First-principles data

r2SCAN+rVV10 run on Ca-terminated CaSnO3 (010)–Re (0001) interface (remark: this method failed a lab check: a work of adhesion's change between two substrates) finished: work of separation = 1.22 J/m², work of adhesion (at most twice the metal's surface energy) = 1.22 J/m², contact angle = 128 degrees
r²SCAN run on Cs4(HSeO4)2(H3AsO4)(SeO4) (space group P21) finished: electron density of states mass = 0.60 m_e, effective density of conduction states at 300 K = 1.2e+19 per cm³, distance to the next conduction band = 0.49 eV, hole density of states mass = 22 m_e, effective density of valence states at 300 K = 2.5e+21 per cm³, distance to the next valence band = 0.00 eV
r²SCAN run on Rb2Ti(IO3)6 (space group R-3, No. 148) finished: quadrupole coupling size (Ti) = 1.11 MHz, highest NQR line (Ti) = 0.237 MHz, field gradient Vzz (I) = -56.5 ×10²¹ V/m², field gradient's asymmetry (I) = 0.37, quadrupole coupling size (I) = 940 MHz, highest NQR line (I) = 275 MHz
r²SCAN run on chalcopyrite cadmium silicon arsenide finished: nearest neighbours (Si–As) = 2.37 Å, nearest neighbours (Cd–As) = 2.65 Å
r2SCAN+rVV10 run on C13H32Br2N2O2 (space group P1, No. 1) finished: nearest neighbours (H–O) = 0.97 Å, nearest neighbours (C–H) = 1.09 Å, nearest neighbours (C–N) = 1.49 Å, nearest neighbours (H–Br) = 2.27 Å
r2SCAN+rVV10 run on TiAlN2 (001) [rock salt (100)] grown on NdMg2 (100) finished: work of separation = 1.57 J/m², shortest distance across = 2.59 Å, contact potential = -1.51 eV
r²SCAN run on Rh6Ga5Ge (space group Cmmm, No. 65) finished: mean interband ε2 from 800 to 2500 nm = 21
r2SCAN+rVV10 run on KCu2RuBr8 (space group P-1, No. 2) finished: energy above hull = 44 meV/atom, cohesive energy = 2.95 eV/atom, density = 4.46 g/cm³
r²SCAN run on BaAgGaSn2 (space group I-4m2) finished: permittivity at 633 nm (ε1) = 3.1, permittivity at 633 nm (ε2) = 25
PET-OMat-S (machine-learned potential) run on PbGe2Se3 (space group P21/m) finished: formation energy = -0.26 eV per atom
r2SCAN+rVV10 with HSE06 band edges run on RbAuBr4 (space group P21/c), Au vacancy, in equilibrium with the phases into which the crystal would decompose finished: formation energy with Fermi level at valence band top (charge +1) = 0.35 eV, formation energy with Fermi level at valence band top (charge 0) = 1.75 eV, formation energy with Fermi level at valence band top (charge -1) = 3.42 eV, formation energy with Fermi level at valence band top (charge -2) = 6.54 eV
r2SCAN + spin-orbit coupling run on GaAl2N3 (space group Cc, No. 9) finished: valence spin splitting = 0.00 meV, conduction spin splitting = 0.00 meV
r²SCAN run on L12 VPd3 finished: shear modulus = 78.1 GPa, Young's modulus = 205 GPa, Poisson ratio = 0.31, density = 10.5 g/cm³, hydrostatic bulk modulus = 179 GPa, universal anisotropy index = 1.0 [measured: VPd3 (I4/mmm): shear modulus 75.5 GPa (ultrasonic sound velocities at 10 MHz), bulk modulus 180.3 GPa (ultrasonic sound velocities at 10 MHz)]
HSE12s run on TiNiCuAl (space group F-43m), +1% biaxial strain in the (001) plane, other dimensions held finished: theoretical band gap = 0.00 eV
r2SCAN+rVV10 shifted to the HSE06 gap run on Rb2CuSbCl6 (space group Fm-3m) finished: refractive index at long wavelengths = 2.23, electronic permittivity = 4.96, refractive index at 589 nm = 2.51, onset of direct absorption at 1 per μm = 2.85 eV, theoretical onset above band gap = 1.22 eV, onset of direct absorption at 10 per μm = 2.85 eV
B3LYP run on hexagonal ReB2 (space group P63/mmc) finished: Debye temperature = 736 K [measured: Debye temperature 731 K (hexagonal ReB2 type, 295 K, from elastic constants, resonant ultrasound spectroscopy)]
r²SCAN run on Cu3Al (space group Pmmn, No. 59), inner-shell 2p electrons of Cu atoms, reference: copper, in space group 225 finished: binding energy from the Fermi level = 933.34 eV, binding energy shift = 0.64 eV, initial state part of the shift = 0.65 eV, screening part of the shift = -0.01 eV
r2SCAN+rVV10 run on NaAc2InTe4 (space group P2/m, No. 10) finished: hole mass (at 12° from the normal to the ab plane) = 0.25 m_e, hole mass (along b) = 0.26 m_e, hole mass (at 12° from a) = 0.42 m_e
GGA-PBEsol run on NaRhPdSb (space group P4/nmm, No. 129), (100)-oriented surface finished: work function = 3.45 eV
r²SCAN run on famatinite (Cu3SbS4) finished: lowest optical phonon at the zone centre (negative if imaginary) = 73.15 cm⁻¹, mean lattice thermal conductivity at 300 K = 6.273 W/(m K), lattice thermal conductivity across the c axis at 300 K = 6.536 W/(m K), mean lattice thermal conductivity at 300 K with a single isotope of each element = 6.315 W/(m K) [measured: thermal conductivity 3.96 W/(m K) (polycrystal, 300 K), thermal conductivity 2.7 W/(m K) (famatinite, 300 K)]
r²SCAN run on VMnFeGe (space group F-43m, No. 216) finished: mean Bader basin volume (V) = 9.2 Å³, mean Bader basin volume (Mn) = 11.2 Å³, mean Bader basin volume (Fe) = 11.7 Å³, mean Bader basin volume (Ge) = 13.5 Å³
HSE06 + spin-orbit coupling run on FeSi-type ruthenium monosilicide (space group P213, No. 198), hole carriers finished: highest power factor over relaxation time (300 K) = 15 ×10¹⁰ W/(m K² s), highest power factor over relaxation time (600 K) = 41 ×10¹⁰ W/(m K² s), highest power factor over relaxation time (900 K) = 61 ×10¹⁰ W/(m K² s)
r2SCAN+rVV10 run on Sr6RhPd (space group Amm2, No. 38) finished: shear modulus = 11.4 GPa, Young's modulus = 29.0 GPa, Poisson ratio = 0.27, density = 4.06 g/cm³, hydrostatic bulk modulus = 19.7 GPa, universal anisotropy index = 0.39
r2SCAN+rVV10 run on C7H13N3O3 (space group P21, No. 4) finished: electron density of states mass = 3.2 m_e, effective density of conduction states at 300 K = 1.4e+20 per cm³, distance to the next conduction band = 0.20 eV, hole mass = 5.6 m_e, hole density of states mass = 6.3 m_e, effective density of valence states at 300 K = 4e+20 per cm³